First-principles data

When Bi2S3 (Pnma) is measured, the bulk modulus is 38.9 GPa (powder, pressure-volume equation of state). With r2SCAN+rVV10, we obtain for bismuthinite (Bi₂S₃) a pressure dependence ∂νi/∂P of the highest-frequency vibration of 1.9 cm-1/GPa, a −d ln ω_max/d ln V of 0.21, a minimum Grüneisen coefficient of vibrational modes with wavenumbers of at least 50 cm-1 of -0.35 and a bulk modulus of 34 GPa.